Ca2Au3In6 intermetallic in P-62m by r²SCAN -> E_hull 55 meV/atom, cohesive energy (E_coh) 3.11 eV per atom, DOS(E_F) 0.31 per eV per atom, band-structure Sommerfeld coefficient γ_band 8.1 mJ/(mol K²), D_calc 8.21 g/cm³, E_form (SOC) -0.506 eV per atom
VGeSi in P3212 by r²SCAN -> E_hull 109 meV/atom, cohesive energy (E_coh) 4.67 eV per atom, DOS(E_F) 0.44 per eV per atom, band-structure Sommerfeld coefficient γ_band 3.15 mJ/(mol K²), D_calc 6.24 g/cm³
La4Pt3Cu intermetallic in Pmm2 by r²SCAN -> E_hull 8 meV/atom, cohesive energy (E_coh) 5.58 eV per atom, DOS(E_F) 0.81 per eV per atom, band-structure Sommerfeld coefficient γ_band 15.28 mJ/(mol K²), D_calc 9.87 g/cm³, E_form (SOC) -0.975 eV per atom
TaZn2 intermetallic in Fd-3m by r²SCAN -> E_hull 0.0 meV/atom, cohesive energy (E_coh) 3.79 eV per atom, DOS(E_F) 0.38 per eV per atom, band-structure Sommerfeld coefficient γ_band 2.67 mJ/(mol K²), D_calc 11.87 g/cm³, E_form (SOC) -0.158 eV per atom
Sr3Au2In4 intermetallic in C2/m by r²SCAN -> E_hull 14 meV/atom, cohesive energy (E_coh) 3.11 eV per atom, DOS(E_F) 0.46 per eV per atom, band-structure Sommerfeld coefficient γ_band 9.81 mJ/(mol K²), D_calc 7.35 g/cm³, E_form (SOC) -0.695 eV per atom
LaMgPt2Zn2 in P-3m1 by r²SCAN -> E_hull 0.0 meV/atom, cohesive energy (E_coh) 4.19 eV per atom, DOS(E_F) 0.30 per eV per atom, band-structure Sommerfeld coefficient γ_band 4.26 mJ/(mol K²), D_calc 9.84 g/cm³, E_form (SOC) -0.839 eV per atom
lanthanum neptunium oxide (LaNp4O12) in C2/m by r²SCAN -> E_hull 73 meV/atom, cohesive energy (E_coh) 6.52 eV per atom, DOS(E_F) 0.10 per eV per atom, band-structure Sommerfeld coefficient γ_band 4.1 mJ/(mol K²), D_calc 7.26 g/cm³, E_form (SOC) -3.302 eV per atom
lanthanum nickel bismuth antimonide (LaNi2BiSb) in P4/nmm by r²SCAN -> E_hull 33 meV/atom, cohesive energy (E_coh) 4.21 eV per atom, DOS(E_F) 0.48 per eV per atom, band-structure Sommerfeld coefficient γ_band 5.70 mJ/(mol K²), D_calc 9.21 g/cm³, E_form (SOC) -0.578 eV per atom
V5WCr6 intermetallic in Cmmm by r²SCAN -> E_hull 56 meV/atom, cohesive energy (E_coh) 4.32 eV per atom, DOS(E_F) 0.84 per eV per atom, band-structure Sommerfeld coefficient γ_band 23.6 mJ/(mol K²), D_calc 8.05 g/cm³, E_form (SOC) 0.039 eV per atom
Cu3Se2Cl in Cc by r²SCAN -> E_hull 23 meV/atom, cohesive energy (E_coh) 3.33 eV per atom, DOS(E_F) 0.64 per eV per atom, band-structure Sommerfeld coefficient γ_band 9.06 mJ/(mol K²), D_calc 5.27 g/cm³
Sc2MgZn16 in R3m by r²SCAN -> E_hull 14 meV/atom, cohesive energy (E_coh) 1.96 eV per atom, DOS(E_F) 0.25 per eV per atom, band-structure Sommerfeld coefficient γ_band 11.2 mJ/(mol K²), D_calc 6.68 g/cm³
SrHf2Pt2 in I4/mmm by r²SCAN -> E_hull 67 meV/atom, cohesive energy (E_coh) 6.09 eV per atom, DOS(E_F) 0.55 per eV per atom, band-structure Sommerfeld coefficient γ_band 6.45 mJ/(mol K²), D_calc 11.86 g/cm³, E_form (SOC) -0.916 eV per atom
BaSrSn2 intermetallic in Amm2 by r²SCAN -> E_hull 9 meV/atom, cohesive energy (E_coh) 3.40 eV per atom, DOS(E_F) 0.30 per eV per atom, band-structure Sommerfeld coefficient γ_band 2.80 mJ/(mol K²), D_calc 5.12 g/cm³, E_form (SOC) -0.814 eV per atom
radium uranium arsenide (RaUAs2) in R-3m by r²SCAN+rVV10 -> E_hull 0.0 meV/atom, cohesive energy (E_coh) 4.60 eV per atom, DOS(E_F) 0.60 per eV per atom, band-structure Sommerfeld coefficient γ_band 5.64 mJ/(mol K²), D_calc 8.09 g/cm³, E_form (SOC) -1.162 eV per atom
thallium monotelluride (TlTe) in I4/mcm by r²SCAN+rVV10 -> E_hull 0.0 meV/atom, cohesive energy (E_coh) 2.70 eV per atom, DOS(E_F) 0.29 per eV per atom, band-structure Sommerfeld coefficient γ_band 1.36 mJ/(mol K²), D_calc 8.46 g/cm³, E_form (SOC) -0.224 eV per atom; vs experimental value: density 8.42 g/cm³ (tetragonal), formation enthalpy -45 kJ/mol (at 298 K, by electromotive force measurements)
SrMg3Zn3 in P63/m by r²SCAN -> E_hull 98 meV/atom, cohesive energy (E_coh) 1.69 eV per atom, DOS(E_F) 0.52 per eV per atom, band-structure Sommerfeld coefficient γ_band 8.54 mJ/(mol K²), D_calc 3.83 g/cm³
EuNH in Pnma by r²SCAN -> E_hull 0.0 meV/atom, cohesive energy (E_coh) 3.96 eV per atom, DOS(E_F) 0.29 per eV per atom, band-structure Sommerfeld coefficient γ_band 2.07 mJ/(mol K²), D_calc 7.23 g/cm³
Y2Ir5GaB2 in P4/mbm by r²SCAN -> E_hull 15 meV/atom, cohesive energy (E_coh) 6.70 eV per atom, DOS(E_F) 0.21 per eV per atom, band-structure Sommerfeld coefficient γ_band 5.0 mJ/(mol K²), D_calc 14.26 g/cm³, E_form (SOC) -0.771 eV per atom
manganese platinum antimonide (MnPt7Sb2) in I4/mmm by r²SCAN -> E_hull 12 meV/atom, cohesive energy (E_coh) 5.21 eV per atom, DOS(E_F) 0.44 per eV per atom, band-structure Sommerfeld coefficient γ_band 10.3 mJ/(mol K²), D_calc 15.7 g/cm³, E_form (SOC) -0.364 eV per atom
strontium rhodium antimonide (Sr2RhSb2) in C2/m by r²SCAN+rVV10 -> E_hull 80 meV/atom, cohesive energy (E_coh) 4.00 eV per atom, DOS(E_F) 0.62 per eV per atom, band-structure Sommerfeld coefficient γ_band 7.25 mJ/(mol K²), D_calc 6.09 g/cm³, E_form (SOC) -0.943 eV per atom
MgInGa6 intermetallic in P4/mmm by r²SCAN -> E_hull 119 meV/atom, cohesive energy (E_coh) 2.58 eV per atom, DOS(E_F) 0.36 per eV per atom, band-structure Sommerfeld coefficient γ_band 6.80 mJ/(mol K²), D_calc 6.09 g/cm³
Ba4PdSn intermetallic in C2/c by r²SCAN -> E_hull 86 meV/atom, cohesive energy (E_coh) 3.11 eV per atom, DOS(E_F) 0.67 per eV per atom, band-structure Sommerfeld coefficient γ_band 9.54 mJ/(mol K²), D_calc 4.84 g/cm³, E_form (SOC) -0.524 eV per atom
LaCo2Al10 intermetallic in Cmcm by r²SCAN -> E_hull 24 meV/atom, cohesive energy (E_coh) 4.15 eV per atom, DOS(E_F) 0.32 per eV per atom, band-structure Sommerfeld coefficient γ_band 9.9 mJ/(mol K²), D_calc 4.28 g/cm³
Zr6MnGa2 intermetallic in P-62m by r²SCAN -> E_hull 57 meV/atom, cohesive energy (E_coh) 5.11 eV per atom, DOS(E_F) 1.04 per eV per atom, band-structure Sommerfeld coefficient γ_band 22.05 mJ/(mol K²), D_calc 6.76 g/cm³